Simulation summary

Q: What does r²SCANh give for monoclinic Cu2F6Ni in P21/c?
A: The maximum local moment m_max is 1.73 μ_B, the J_s is 0.00 T and the lowest energy among non-FM spin configurations, referenced to FM is -19 meV per magnetic atom.

Q: What does r2SCAN give for orthorhombic SbZr in Cmcm (remark: the magnetic order is undecided)?
A: The maximum local moment m_max is 0.08 μ_B, the J_s is 0.03 T, the magnitude of the spin polarisation P at the Fermi energy is 28 % and the lowest energy among non-FM spin configurations, referenced to FM is 0.0 meV per magnetic atom.

Task: estimate the r²SCAN+U result for hexagonal manganous oxide in P63/mmc.
Answer: maximum local moment m_max 4.24 μ_B, J_s 0.00 T and lowest energy among non-FM spin configurations, referenced to FM -84 meV per magnetic atom
Measurements on MnO (Fm-3m) find an ordered moment of 5 μB (for Mn, neutron diffraction).

Task: estimate the r2SCAN result for rhombohedral copper chromium disulfide in R3m.
Answer: maximum local moment m_max 2.75 μ_B, J_s 0.00 T and lowest energy among non-FM spin configurations, referenced to FM -3.8 meV per magnetic atom
Experiment gives it an ordered moment of 2.37 μB (for Cr, by neutron diffraction).

Q: What does r²SCAN+rVV10 give for MnH3AsO6 in P1?
A: The maximum local moment m_max is 2.40 μ_B, the J_s is 0.00 T and the lowest energy among non-FM spin configurations, referenced to FM is -1 meV per magnetic atom.

Q: What does r²SCAN+U give for BaPbLaFeO6 in P21?
A: The maximum local moment m_max is 3.93 μ_B, the J_s is 0.00 T and the lowest energy among non-FM spin configurations, referenced to FM is -60.8 meV per magnetic atom.

Q: What does r2SCAN give for orthorhombic IrLiO3 in Pmma?
A: The maximum local moment m_max is 0.50 μ_B, the J_s is 0.00 T, the magnitude of the spin polarisation P at the Fermi energy is 0.0 % and the lowest energy among non-FM spin configurations, referenced to FM is -12 meV per magnetic atom.

Task: estimate the r2SCAN result for tetragonal Fe4Pt in I4/m.
Answer: maximum local moment m_max 2.96 μ_B, J_s 2.20 T, magnitude of the spin polarisation P at the Fermi energy 55 % and lowest energy among non-FM spin configurations, referenced to FM 103 meV per magnetic atom

Task: estimate the r2SCAN result for tetragonal CrCsI4K in P42/mmc.
Answer: maximum local moment m_max 3.71 μ_B, J_s 0.00 T and lowest energy among non-FM spin configurations, referenced to FM -2 meV per magnetic atom

Task: estimate the r2SCAN result for hexagonal MnTlY in P-62m (remark: the magnetic order is undecided).
Answer: maximum local moment m_max 4.31 μ_B, J_s 0.26 T, magnitude of the spin polarisation P at the Fermi energy 30 % and lowest energy among non-FM spin configurations, referenced to FM -145 meV per magnetic atom

Q: What does r²SCAN+U give for orthorhombic CsLiMnO3 in Cmcm?
A: The maximum local moment m_max is 2.59 μ_B, the J_s is 0.00 T and the lowest energy among non-FM spin configurations, referenced to FM is -85 meV per magnetic atom.

Task: estimate the r²SCAN+U result for rhombohedral ferric fluoride in R32.
Answer: maximum local moment m_max 4.07 μ_B, J_s 0.20 T and lowest energy among non-FM spin configurations, referenced to FM -130.9 meV per magnetic atom
Measurements on FeF3 (R-3c) find a saturation magnetisation of 0.004 T (300 K, weak net moment of antiferromagnet). Measurements on FeF3 (pyrochlore, Fd-3m) find an ordered moment of 3.32 μB (for Fe, neutron diffraction).

Task: estimate the PBE result for cubic Mn5Pt4Sb4 in P-43m.
Answer: maximum local moment m_max 3.88 μ_B, J_s 0.61 T, magnitude of the spin polarisation P at the Fermi energy 74 % and lowest energy among non-FM spin configurations, referenced to FM -83 meV per magnetic atom

Task: estimate the r2SCAN result for tetragonal BIr2K in P4/mmm.
Answer: maximum local moment m_max 0.41 μ_B, J_s 0.00 T, magnitude of the spin polarisation P at the Fermi energy 0.0 % and lowest energy among non-FM spin configurations, referenced to FM -0.5 meV per magnetic atom

Q: What does r²SCAN+rVV10 give for monoclinic MnNaO6Si2 in C2/c (remark: the magnetic order is undecided)?
A: The maximum local moment m_max is 3.26 μ_B, the J_s is 0.44 T and the lowest energy among non-FM spin configurations, referenced to FM is 0.0 meV per magnetic atom.

Task: estimate the r²SCAN+U+rVV10 result for KMnBr3 in Pnma.
Answer: maximum local moment m_max 4.51 μ_B, J_s 0.00 T and lowest energy among non-FM spin configurations, referenced to FM -1 meV per magnetic atom